Q: What does hybrid DFT (HSE06) give for 2H-MoSe2 (space group P63/mmc)?
A: The calculated minimum vertical gap between the valence and conduction bands is 1.72 eV.
As measured, it has a smallest direct gap of 1.47 eV (single crystal, optical absorption).

Q: What does PET-OMAD, harmonic, on a structure that the potential relaxed and DFT didn't give for H1 In1 Pb1 Sr1 (space group P3m1, no. 156) (element: Sr)?
A: The wavenumber of the lowest-lying q = 0 optical phonon computed with an ML potential (negative for an unstable mode) is 85 cm^-1, the MLIP highest zone-center phonon frequency without the non-analytical correction is 1038 cm^-1, the MLIP-predicted frequency of the softest cell-doubling mode (negative for an unstable mode) is 19 cm^-1, the largest imaginary phonon frequency from a machine-learning potential (given as negative, 0 if none) is 0 cm^-1, the highest phonon wavenumber calculated with a machine-learning force field is 1140 cm^-1 and the first moment of the normalised phonon DOS from a machine-learned potential is 234 cm^-1.

Q: What does DFT-PBEsol give for omega-Hf?
A: The ρ(300 K) is 32.3 uOhm cm.
In the lab, Hf (α hcp, P63/mmc) shows a resistivity of 30 μΩ cm.

Q: What does LAK give for C2 Hf1 Si1 (space group P-4m2, no. 115)?
A: The lowest Γ-point phonon frequency excluding acoustic modes (imaginary reported as negative) is 232.9 cm^-1.

Q: What does SCAN give for BaHgO2 (space group R-3m)?
A: The V/N is 24.0 A^3/atom.
Measurements on BaHgO2 (P6322) find a volume of 20.59 Å³/atom (diffraction).

Task: estimate the r2SCAN+rVV10 result for Ba2Ca2Bi2O (space group I4/mmm).
Answer: formation energy -1.81 eV per atom

Q: What does SevenNet-l3i5+D3(BJ) (machine-learned potential) give for the neutral N vacancy (site 6 of 8) in Ge5 N8 Si1 (space group Pm, no. 6) (28-site supercell, all Δμ = 0 relative to the elemental phases)?
A: The E_f is 2.77 eV.

Q: What does hybrid DFT (HSE06) give for Br2 Cl1 Cs1 Sn1 (space group P2_1/c, no. 14)?
A: The calculated band gap is 3.00 eV.
When Br2 Cl1 Cs1 Sn1 (alloy, Pm-3m) is measured, the band gap is 2.1 eV (diffuse reflectance).

Task: estimate the DFT (r2SCAN) result for Ag1 Au1 I4 Zn1 (space group I-4, no. 82).
Answer: V/N 35.3 A^3/atom

Task: estimate the rVV10 result for a sheet of tetragonal BiOBr (space group P4/nmm, no. 129) (thickness of 3 layers).
Answer: cleaving energy 0.38 J m-2

Q: What does DFT (r2SCAN) give for Li2 Mn1 S1 Se1 (space group I2_12_12_1, no. 24)?
A: The crystallographic density D_x is 3.02 g/cc, the energy relative to competing phases is 42 meV per atom and the E_coh is 3.64 eV per atom.

Q: What does DFT-PBEsol give for BN (space group F-43m)?
A: The Tr(κ_L)/3 at 300 K is 885.6 W m⁻¹ K⁻¹ and the Tr(κ_L)/3 at 300 K with zero isotopic mass variance is 1882 W m⁻¹ K⁻¹.
Measurements on it find a thermal conductivity of 6 W/(cm K) (cubic, polycrystal).

Q: What does DFT (r2SCAN) give for C14 ReBe2?
A: The V/N is 9.7 A^3/atom.

Q: What does DFT-PBEsol give for hexagonal VB2?
A: The crystallographic density D_x is 5.233 g/cc, the average nearest-neighbor distance is 1.908 angstrom, the lattice parameter a is 2.983 angstrom, the c lattice constant is 2.988 angstrom and the mean distance d_avg of the 12 nearest atoms from the V site is 2.280 angstrom.
Experimentally, it has a density of 5.1 g/cm³ (hexagonal, theoretical density) and a = 2.998, c = 3.056 Å (C32, V-rich).

Task: estimate the r2SCAN+U result for alpha-V2O5 (space group Pmmn) (element: Li).
Answer: mean binding energy of lithium in the interstices 3.28 eV per atom, V_avg for Li intercalation 3.28 V, volumetric strain ΔV/V_0 due to filling with Li 6.0 %, incorporated Li content x (atoms/f.u.) 1 and decomposition energy after filling with lithium (negative if stable) 50 meV per atom

Q: What does DFT (r2SCAN) give for Cu6 Se8 Ta1 V1 (space group P-4m2, no. 115)?
A: The average LTC at 300 K excluding isotope scattering, from r2SCAN Boltzmann transport calculations is 5.38 W m⁻¹ K⁻¹ and the 4ph scattering rate Γ_4ph normalised by the total rate for heat-carrying modes at 300 K (BTE with r2SCAN force constants) is 10 %.